Computed values

Within r2SCAN+rVV10, Bi₂SeS₂ (space group No. 166) is found to have a shear modulus of 21 GPa and a Young's modulus of 52 GPa.
rubidium lithium molybdate (space group No. 9) was studied in r²SCAN, where its shear modulus equals 13.8 GPa, its Young's modulus equals 34.5 GPa, its Poisson ratio equals 0.25, its density equals 3.25 g/cm³, its hydrostatic bulk modulus equals 22.9 GPa and its universal anisotropy index equals 0.33.
Sc4ZrZn5 (space group P4/mmm) was studied in r²SCAN, where its shear modulus equals 49.8 GPa, its Young's modulus equals 126 GPa, its Poisson ratio equals 0.26, its density equals 5.38 g/cm³, its hydrostatic bulk modulus equals 87.5 GPa and its universal anisotropy index equals 1.5.
Co₂IrO₆ (space group No. 136) was studied in r2SCAN+U, where its shear modulus equals 109 GPa, its Young's modulus equals 289 GPa, its Poisson ratio equals 0.32, its density equals 8.05 g/cm³, its hydrostatic bulk modulus equals 263 GPa and its universal anisotropy index equals 5.5.
La₃GdO (space group No. 221) was studied in r2SCAN+rVV10, where its shear modulus equals 28.6 GPa and its Young's modulus equals 72 GPa.
Sr₃Sn₅ (space group No. 63) was studied in r²SCAN, where its shear modulus equals 21 GPa and its Young's modulus equals 52 GPa.
Sr₂Au₃In₆ (space group No. 189) was studied in r²SCAN, where its shear modulus equals 22.2 GPa, its Young's modulus equals 59.2 GPa, its Poisson ratio equals 0.33, its density equals 8.46 g/cm³, its hydrostatic bulk modulus equals 58.5 GPa and its universal anisotropy index equals 0.05.
Within r²SCAN, SrRhGa₄Ge₂ (space group No. 123) is found to have a shear modulus of 22.8 GPa, a Young's modulus of 62.4 GPa, a Poisson ratio of 0.37, a density of 6.61 g/cm³, a hydrostatic bulk modulus of 79.9 GPa and a universal anisotropy index of 0.55.
Tl-1212 TlSr₂YCu₂O₇ was studied in r²SCAN, where its shear modulus equals 67.2 GPa, its Young's modulus equals 172 GPa, its Poisson ratio equals 0.28, its density equals 6.82 g/cm³, its hydrostatic bulk modulus equals 130 GPa and its universal anisotropy index equals 0.30.
B₂AsP (space group No. 115) was studied in r²SCAN, where its shear modulus equals 154 GPa, its Young's modulus equals 347 GPa, its Poisson ratio equals 0.13, its density equals 4.19 g/cm³, its hydrostatic bulk modulus equals 155 GPa and its universal anisotropy index equals 0.13.
Sc₂Ru₂C₃ (space group No. 12) was studied in r²SCAN, where its shear modulus equals 91.7 GPa, its Young's modulus equals 235 GPa, its Poisson ratio equals 0.28, its density equals 6.20 g/cm³, its hydrostatic bulk modulus equals 175 GPa and its universal anisotropy index equals 0.72.
Within r2SCAN+U, CuCr(PO₄)₂ (space group No. 11) is found to have a shear modulus of 61.3 GPa, a Young's modulus of 146 GPa, a Poisson ratio of 0.19, a density of 3.99 g/cm³, a hydrostatic bulk modulus of 78.4 GPa and a universal anisotropy index of 0.20.
Within r²SCAN, CaMgRh4 (space group F-43m) is found to have a shear modulus of 52.6 GPa, a Young's modulus of 141 GPa, a Poisson ratio of 0.34, a density of 7.88 g/cm³, a hydrostatic bulk modulus of 150 GPa and a universal anisotropy index of 0.53.
FeMo₂Se₄ (space group No. 2) was studied in r²SCAN, where its shear modulus equals 32.2 GPa, its Young's modulus equals 79.8 GPa, its Poisson ratio equals 0.24, its density equals 6.41 g/cm³, its hydrostatic bulk modulus equals 50.4 GPa and its universal anisotropy index equals 1.8.
lutetium oxyiodide (space group No. 129) was studied in r2SCAN+rVV10, where its shear modulus equals 26.5 GPa, its Young's modulus equals 65.0 GPa, its Poisson ratio equals 0.23, its density equals 7.81 g/cm³, its hydrostatic bulk modulus equals 29.7 GPa and its universal anisotropy index equals 4.0.
marcasite-type osmium diphosphide (space group No. 58) was studied in r²SCAN, where its shear modulus equals 172 GPa, its Young's modulus equals 410 GPa, its Poisson ratio equals 0.19, its density equals 9.44 g/cm³, its hydrostatic bulk modulus equals 219 GPa and its universal anisotropy index equals 0.44. Experiment gives it a density of 9.531 g/cm³ (300 K).
Within r²SCAN, Fe₇Ga (space group No. 139) is found to have a shear modulus of 61 GPa.
CoNi2Rh (space group Ama2) was studied in r²SCAN, where its shear modulus equals 84.5 GPa, its Young's modulus equals 226 GPa, its Poisson ratio equals 0.34, its density equals 10 g/cm³, its hydrostatic bulk modulus equals 228 GPa and its universal anisotropy index equals 0.25.
Zn2TiO4 (space group Imma) was studied in r²SCAN, where its shear modulus equals 65.2 GPa, its Young's modulus equals 174 GPa, its Poisson ratio equals 0.34, its density equals 5.34 g/cm³, its hydrostatic bulk modulus equals 176 GPa and its universal anisotropy index equals 0.85. Experiment gives Zn2TiO4 (alloy, Fd-3m) a bulk modulus of 162 GPa (synchrotron XRD in a diamond-anvil cell). Experiment gives Zn2TiO4 (spinel, Fd-3m) a density of 5.295 g/cm³ (X-ray density).
Within r²SCAN, MgCo₂Sn₂ (space group No. 59) is found to have a shear modulus of 56.1 GPa, a Young's modulus of 137 GPa, a Poisson ratio of 0.22, a density of 7.31 g/cm³, a hydrostatic bulk modulus of 80.8 GPa and a universal anisotropy index of 0.12.
Ca₃YAl₈ (space group No. 160) was studied in r²SCAN, where its shear modulus equals 50.9 GPa, its Young's modulus equals 122 GPa, its Poisson ratio equals 0.20, its density equals 2.82 g/cm³, its hydrostatic bulk modulus equals 66.6 GPa and its universal anisotropy index equals 0.01.
LiTlHg₂S₄ (space group No. 121) was studied in r2SCAN+rVV10, where its shear modulus equals 13.3 GPa, its Young's modulus equals 36.5 GPa, its Poisson ratio equals 0.37, its density equals 6.29 g/cm³, its hydrostatic bulk modulus equals 47.7 GPa and its universal anisotropy index equals 1.8.
NiCuSi (space group P63/mmc) was studied in r²SCAN, where its shear modulus equals 60.0 GPa, its Young's modulus equals 163 GPa, its Poisson ratio equals 0.36, its density equals 7.44 g/cm³, its hydrostatic bulk modulus equals 193 GPa and its universal anisotropy index equals 0.76.
Mn₂Ni₃P (space group No. 166) was studied in r²SCAN, where its shear modulus equals 102 GPa, its Young's modulus equals 256 GPa, its Poisson ratio equals 0.25, its density equals 7.47 g/cm³, its hydrostatic bulk modulus equals 168 GPa and its universal anisotropy index equals 0.11.